ordered In$_{0.8}$Al$_{0.2}$P$_{0.8}$Sb$_{0.2}$ in Imm2, no. 44, +3% (001) biaxial strain | DFT (r2SCAN) | computed band gap: 0.69 eV
Sr$_{2}$Pd$_{3}$Ge$_{2}$ in C2/m, no. 12 | DFT (r2SCAN) | interband ε2 (0.5 eV): 29 | interband ε2 (0.75 eV): 34 | interband ε2 (1 eV): 27 | interband ε2 (1.25 eV): 27 | interband ε2 (1.5 eV): 22 | interband ε2 (2 eV): 13
monoclinic KGa2UCl8 (potassium gallium uranium chloride) in P2/m | r²SCAN+rVV10 shifted to the HSE06 gap | refractive index at long wavelengths: 1.98 | electronic permittivity: 3.93 | refractive index at 589 nm: 1.62 | birefringence at long wavelengths: 0.081 | birefringence at 589 nm: 0.339 | onset of direct absorption at 1 per μm: 1.58 eV
ordered PbS$_{0.4}$Se$_{0.4}$Te$_{0.2}$ in C2/m, no. 12 | PET-OMAD-S (machine-learned potential) | lowest optical phonon at the zone centre (negative if imaginary): 30.82 cm⁻¹
Y2CuSb4 in P-4m2 | DFT (r2SCAN) | formation energy: -0.79 eV/atom
TaSi$_{2}$C$_{3}$ in P3m1, no. 156, +1% [0001] uniaxial strain | DFT (PBEsol) | density of states within about 0.2 eV of the Fermi level: 0.418 states/eV per atom | energy relative to the unstrained cell: 1.468 meV/atom | uniaxial stress, positive in tension: 3.936 GPa
MgMn$_{2}$Te$_{4}$ in Fd$\bar{3}$m, no. 227 | r²SCAN+rVV10 | field gradient Vzz (Mg): 0.00 ×10²¹ V/m² | field gradient Vzz (Mn): -0.27 ×10²¹ V/m² | field gradient's asymmetry (Mn): 0.00 | quadrupole coupling size (Mn): 2.14 MHz | highest NQR line (Mn): 0.641 MHz | field gradient Vzz (Te): -7.85 ×10²¹ V/m²
TlFeCl5 in P-1 | hybrid DFT (HSE06) | sizes of the largest moments within atomic spheres (Fe): 3.92 μB | sizes of the largest moments within atomic spheres (Cl): 0.16 μB
Cs$_{2}$LiNpI$_{6}$ in R$\bar{3}$m, no. 166, 237Np Mössbauer spectrum | DFT (r2SCAN) | isomer shift against NpAl2 (Np): 27 mm/s
CaPd$_{2}$AsP in I4/mmm, no. 139 | DFT (r2SCAN) | quadrupole coupling size (As): 91.7 MHz | highest NQR line (As): 45.8 MHz | field gradient Vzz (P): 1.43 ×10²¹ V/m² | field gradient's asymmetry (P): 0.00
Ba$_{2}$MgB$_{2}$O$_{6}$ in R$\bar{3}$m, no. 166 | DFT (r2SCAN) | lattice constant a: 5.350 Å | lattice constant c: 16.53 Å | density: 5.064 g/cm³ | mean distance to the nearest neighbour: 1.700 Å; vs observed: a = 5.343, c = 16.52 Å (diffraction)
YCoAl$_{11}$ in C2/m, no. 12 | DFT (r2SCAN) | colour CIELAB (L*): 87 | colour CIELAB (a*): 1 | colour CIELAB (b*): 0.00 | colour CIELAB (C*): 1
ordered Sn$_{0.25}$Si$_{0.75}$ in Cm, no. 8, at the lattice parameters of GeSi$_{3}$ | DFT (r2SCAN) | lowest optical phonon at the zone centre (negative if imaginary): 43.15 cm⁻¹
InGeO$_{3}$ in P$\bar{3}$1m, no. 162, F dopant on an O site | hybrid DFT (HSE06) (remark: further charges may be stable) | transition level above valence band (+1/0): 2.69 eV | transition level below conduction band (+1/0): 0.05 eV
BeCuAgSiS$_{4}$ in I$\bar{4}$, no. 82 | MACE-MPA-0 (machine-learned potential) | transverse speed of sound in a polycrystal: 2.624 km/s | elastic Debye temperature: 333.1 K
CaPd$_{3}$Si$_{2}$ in C2/m, no. 12 | DFT (r2SCAN) | nearest neighbours (Pd–Si): 2.37 Å | nearest neighbours (Ca–Si): 3.04 Å